First-principles data

compound & symmetry & case & measured & method & remark & static dielectric constant \\
\hline
strontium manganite & Pm$\bar{3}$m & - & static permittivity 110 (5 K, dielectric measurement at 1 MHz) & r2SCAN+U and HSE06 & - & 94.2 \\
TiYSbO$_6$ & P312 & - & - & DFT (r2SCAN) & - & 20.0 \\
SmNaSe$_2$ & R$\bar{3}$m & - & - & r2SCAN and r2SCAN+rVV10 & - & 13.8 \\
Tb$_3$SbO$_7$ & Cmcm & - & - & DFT (r2SCAN) & - & 30.6 \\
Ru$_2$BaO$_6$ & P$\bar{3}$1m & - & - & PBEsol+U & - & 18.9 \\
ordered Na$_2$CdSTe$_{0.5}$Se$_{0.5}$ & Cm & - & - & DFT (PBEsol) & doubtful & 12.3 \\
ordered Mg$_{0.5}$Cd$_{0.5}$S$_{0.25}$Te$_{0.75}$ & Cm & -3.6% biaxial strain in the (001) plane & - & DFT (r2SCAN) & - & 8.6 \\
NiVF6 & P-1 & - & - & r2SCAN+U and HSE06 & - & 6.4 \\
CsLiTeBr5Cl & P1 & - & - & DFT (PBEsol) & - & 8.8 \\
Ca2ZnP2 & Cmc21 & - & - & DFT (r2SCAN) & - & 15.9 \\
Dy$_2$ZnS$_2$O$_{14}$Te$_2$ & P$\bar{1}$ & - & - & DFT (r2SCAN) & - & 9.2 \\
TaLiN$_2$ & I$\bar{4}$2d & on the lattice of LiVN2 & - & DFT (PBEsol) & - & 10.7 \\